DFT results

Formula, Space group, System, Theory, Remark, Result, expt.
ordered Hf₀.₅Zr₀.₅O₂, P2₁, "arsenic-on-oxygen substitution, lattice site 2a (0.43 0.14 0.37), growth environment most favourable for its incorporation", r2SCAN with HSE06 band edges, further charges may be stable, defect formation energy of the +3 charge state for EF at the valence band edge -3.04 eV; defect formation energy of the +2 charge state for EF at the valence band edge -0.48 eV; defect formation energy of the +1 charge state for EF at the valence band edge 1.97 eV; defect formation energy of the 0 charge state for EF at the valence band edge 5.09 eV; defect formation energy of the -1 charge state for EF at the valence band edge 8.37 eV, -
monoclinic Na₄Co₇O₁₆, P2₁, -, r²SCAN, -, crystal density 4.343 g/cm^3; mean nearest-neighbor separation 1.864 angstrom; lattice constant a 8.240 angstrom; cell length b 8.413 angstrom; cell parameter along the c axis 8.389 angstrom; conventional-cell β 91.02 °, -
orthorhombic GeSi₂, Imma, under biaxial strain of -1% in the (001) plane, HSEsol, -, computed band-gap energy 0.8 eV, -
Li4Sr3Sb4, Immm, electrons, r2SCAN + SOC, "The undoped crystal's own electrons and holes change the coefficient by 10 μV/K or more up to 10²⁰ per cm³ at 300 K, up to 10²⁰ at 600 K and up to 10²⁰ at 900 K, and the second set's often at heavier doping and lower temperature too. Those values hang on the overlap, and on giving electrons and holes the same relaxation time. r2SCAN can close a real gap. HSE06 gives these bands no gap", "S (300 K, doping 1e+18 cm⁻³) -3 μV/K; S (300 K, doping 1e+19 cm⁻³) -4 μV/K; S (300 K, doping 1e+20 cm⁻³) -7 μV/K; S (300 K, doping 1e+21 cm⁻³) -14 μV/K", -
cubic PtGe₂, Fm-3m, -, rMS-RPBEl, doubtful, average DOS within approximately ±0.4 eV of the Fermi level 0.373 states/eV per atom, -
tetragonal LuPO₄(001) slab, I4₁/a, film 11.0 angstroms in thickness, r2SCAN+rVV10, -, CBM depth below vacuum 1.9 eV, -
tetragonal Ti₃RuPd₄, P4/mmm, -, r²SCAN, -, real part of the dielectric function at 633 nm 15; imaginary part of the dielectric function at 633 nm 25, -
orthorhombic SrCaSi(001) with an orthorhombic SrCaGe(001) overlayer, -, -, r2SCAN+rVV10, -, work of separation 1.61 J m⁻²; closest atomic contact across the interface 3.06 angstrom; interface dipole potential step ΔV 0.0119 eV, -
triclinic Ti(N₃)Cl₃, P-1, -, HSE, -, ε∞ 3.49; refractive index (RI) 1.87; birefringence magnitude 0.215; sub-bandgap reflectance 0.092; αe 14.9 Å³ per formula unit, -
L12 Fe₃Pt, Pm-3m, "ruthenium-on-platinum substitution, sublattice concentration 1/8", AM05, doubtful: it includes the strain energy of another functional's geometry, substitution energy E_sub 1.6 eV, -
Bi2O2S, C2/c, -, r²SCAN, -, conduction-band effective mass at 18° from the a axis 0.21 m_e; conduction-band effective mass at 18° from the normal to the (001) plane 1.7 m_e; electron effective mass me* along the b direction 3.1 m_e, -
trigonal YCrWO₆, P-31c, -, r2SCAN+U, -, E_VBM − E_VBM(opposite spin) 1.29 eV; energy of the other spin channel's band edge above the conduction band minimum 0.08 eV, -
rhombohedral Rb₃LuCl₆, R-3, -, HSE, -, frequency of the lowest Γ-point optical mode (negative values denote imaginary frequencies) 46.44 1/cm, -
rhombohedral Hf₂B₂C, R-3m, -, r²SCAN, -, room-temperature resistivity 7 uOhm cm, -
Sc₀.₃₇₅Bi₀.₆₂₅VO₄, I4₁/amd, configurationally random alloy, HSE, -, computed band gap in the presence of spin-orbit coupling 3.96 eV, -
orthorhombic Ca₂Zn₃Ge, Fmmm, -, r²SCAN, -, DOS(EF) 0.44 per eV per atom, -
gamma-TiAl, P4/mmm, under uniaxial strain of -3% in the [001] direction, EAM (force field), -, V/N 17 Å3/atom, -
monoclinic HgMoO₄, C2/c, "+2.4% biaxial strain parallel to (100), zero out-of-plane strain", vdW-DF3-opt1, -, strain energy per atom 6.337 meV/atom; mean biaxial stress (tension positive) 3.161 GPa, -
orthorhombic ordered Mg₀.₅Zn₀.₅O, Pmc2₁, -, r²SCAN, -, vibrational free energy F_vib at T = 50 K 67 meV/atom; vibrational free energy F_vib at T = 100 K 66 meV/atom; vibrational free energy F_vib at T = 200 K 58 meV/atom; vibrational free energy F_vib at T = 298 K 42 meV/atom; vibrational free energy F_vib at T = 600 K -40 meV/atom; vibrational free energy F_vib at T = 1000 K -206 meV/atom, -
tetragonal magnesium silicon arsenide (110)/chalcopyrite magnesium germanium phosphide (110) stack, -, -, r2SCAN+rVV10, not checked against measurements, hole barrier from MgSiAs₂ into MgGeP₂ 0.31 eV; electron barrier from MgGeP₂ into MgSiAs₂ 0.07 eV, -
1L zirconium trisulfide on a bismuth(0001) electrode, -, -, r2SCAN+rVV10 with HSE06 band edges, "this method failed a lab check: a barrier's change between two contacts, against spectra", electron Schottky barrier 0.111 eV; hole Schottky barrier 1.913 eV, -
Ba5Sb4, Cmce, "(001) surface, ending in 2 Ba over Sb", r2SCAN+rVV10, -, surface energy per unit area 0.5 J m⁻², -
CuAu-ordered In₀.₅Ga₀.₅P, P-4m2, under uniaxial strain of +0.5% in the [001] direction, GLLB-SC, -, computed minimum direct band gap 1.752 eV, "unstrained In0.5Ga0.5P (alloy, F-43m): band gap = 1.85 eV (direct)"
rhombohedral BaMg(CO₃)₂, R-3, "aluminum-on-magnesium substitution, under the most favorable growth conditions for the defect", r2SCAN with HSE06 band edges, further charges may be stable, defect formation energy of the +1 charge state for EF at the valence band edge -2.63 eV, -
wurtzite InSb, P63mc, -, r2SCAN+rVV10, -, bulk modulus B0 46 GPa, "InSb (F-43m): bulk modulus = 46.6 GPa (300 K, from measured elastic constants)"
BaSr2Pb3S6, C2/m, -, RS-DDH, -, computed minimum direct band gap 2.615 eV, -
m-ZrO₂, -, niobium-on-zirconium substitution complexed with a silicon-on-zirconium substitution, HSE, -, (2+/+) level relative to the valence band maximum 0.60 eV; (2+/+) level's depth below the conduction band minimum 4.61 eV; (+/0) level relative to the valence band maximum 4.05 eV; (+/0) level's depth below the conduction band minimum 1.16 eV; (0/-) level relative to the valence band maximum 4.42 eV; (0/-) level's depth below the conduction band minimum 0.79 eV, -
tetragonal LaMg₈Cu₄, I4/mmm, -, r²SCAN, -, bare intraband plasma frequency ħω_p 4.12 eV; lowest unscreened intraband plasma energy over electric-field directions 3.98 eV; lowest plasmon energy 11.49 eV; −ε′/ε″ (633 nm) 0.75; percentage of solar radiation absorbed by an opaque slab 27 %; visible transmittance T_vis at a film thickness of 10 nm 26 %, -
Bi₃Fe/amorphous alumina, -, -, r²SCAN, a learned potential made the glass, vacuum WF of the gate electrode with the dielectric removed 4.052 eV; unrelaxed W_sep 0.161 J m⁻², -
orthorhombic ordered Ga₀.₂Al₀.₈P, Imm2, -, r²SCAN, -, rms displacement of P along the a axis at 298 K 0.078 angstrom; u_rms(P) along b at 298 K 0.079 angstrom; root-mean-square displacement of phosphorus along the c axis at 298 K 0.079 angstrom, -
monoclinic V₄CSe₅, C2/m, -, r²SCAN, -, Bader partial charge averaged over V sites 1.40 e; Bader partial charge averaged over C sites -1.81 e; Bader partial charge averaged over Se sites -0.76 e, -
tetragonal manganese(II) fluoride (100) with an orthorhombic SrN₆(011) overlayer, -, -, r2SCAN+rVV10, -, work of separation 0.679 J m⁻²; closest atomic contact across the interface 2.10 angstrom; interface dipole potential step ΔV -0.208 eV, -